In experiments on BeSe (F-43m) at ambient pressure, the density is 4.32 g/cm³. We ran DFT-HSE06 on NiAs-type BeSe (at 6 GPa) and found that its lattice parameter a is 3.430 angstrom, its c lattice constant is 5.418 angstrom, its mass density is 5.292 g/cm3, its ⟨dNN⟩ is 2.399 angstrom, its minimum distance from Se to its nearest neighbors is 2.399 angstrom and its maximum distance from Se to its first-shell neighbors is 2.399 angstrom.

We ran DFT-r2SCAN on CdHgSeTe (P-4m2, #115) and found that its lattice parameter a is 4.524 angstrom, its c lattice constant is 12.61 angstrom, its mass density is 6.689 g/cm3 and its ⟨dNN⟩ is 2.738 angstrom.

Experimentally, Mn4Nb2O9 (P-3c1) has a = 5.335, c = 14.32 Å (Nb2Mn4O9 type). We ran HSE06+D3 on Mn4Nb2O9 (P-3c1) (remark: D3 may have made this false) and found that its lattice parameter a is 5.273 angstrom and its c lattice constant is 14.185 angstrom.

Experimentally, PdAs2F12 (P-1) has a = 5.009, b = 5.383, c = 8.649 Å (single crystal, single-crystal diffraction, on the paper's own axes). We ran r2SCAN+rVV10 on PdAs2F12 (P-1, #2) and found that its lattice parameter a is 4.993 angstrom, its length of lattice vector b is 5.045 angstrom, its c lattice constant is 8.230 angstrom, its mass density is 4.294 g/cm3 and its ⟨dNN⟩ is 1.769 angstrom.

When Hf2FeCo6 (C2/m) (+1% biaxial strain in the (010) plane) is calculated with DFT-PBEsol, the lattice parameter a is 4.681 angstrom, the length of lattice vector b is 7.957 angstrom, the c lattice constant is 6.244 angstrom, the mass density is 11.39 g/cm3, the ⟨dNN⟩ is 2.422 angstrom and the minimum distance from Fe to its nearest neighbors is 2.308 angstrom.

We ran DFT-r2SCAN on AlVZnO4 (Imma, #74) (no spin) and found that its lattice parameter a is 5.872 angstrom, its length of lattice vector b is 5.528 angstrom, its c lattice constant is 8.472 angstrom, its mass density is 5.007 g/cm3 and its ⟨dNN⟩ is 1.925 angstrom.

We ran DFT-HSE06 on CdZn3Be2Se2Te4 (C2, #5) (-1% uniaxial strain along [100]) and found that its lattice parameter a is 5.808 angstrom, its length of lattice vector b is 17.93 angstrom, its c lattice constant is 5.887 angstrom, its mass density is 5.390 g/cm3, its ⟨dNN⟩ is 2.498 angstrom and its minimum distance from Be to its nearest neighbors is 2.349 angstrom.

When Pd2ZrSr (P4/mmm, #123) is calculated with DFT-r2SCAN, the lattice parameter a is 3.451 angstrom, the c lattice constant is 7.420 angstrom, the mass density is 7.359 g/cm3 and the ⟨dNN⟩ is 2.955 angstrom.

We ran r2SCAN+D3(BJ) on ordered CrS1.5Se0.5 (P3m1, #156) and found that its lattice parameter a is 3.074 angstrom, its c lattice constant is 12.38 angstrom, its mass density is 4.578 g/cm3, its ⟨dNN⟩ is 2.301 angstrom, its minimum distance from Cr to its nearest neighbors is 2.275 angstrom and its maximum distance from Cr to its first-shell neighbors is 2.395 angstrom.

We ran DFT-r2SCAN on AlGa2NP2 (P3m1, #156) and found that its lattice parameter a is 3.643 angstrom and its c lattice constant is 17.96 angstrom.

When CuK2Br (Cmcm, #63) is calculated with DFT-r2SCAN, the lattice parameter a is 4.807 angstrom, the length of lattice vector b is 26.37 angstrom, the c lattice constant is 4.427 angstrom, the mass density is 2.623 g/cm3 and the ⟨dNN⟩ is 3.038 angstrom.

When the point defect Pb_{Al} in AlGa3N2P2 (Amm2, #38) (1 in 4) is calculated with DFT-r2SCAN, the lattice parameter a is 3.578 angstrom, the length of lattice vector b is 7.078 angstrom, the c lattice constant is 9.985 angstrom, the average distance from the dopant site to its 2 nearest neighbors is 2.402 angstrom and the relative change in mean atomic volume is 3.390 %.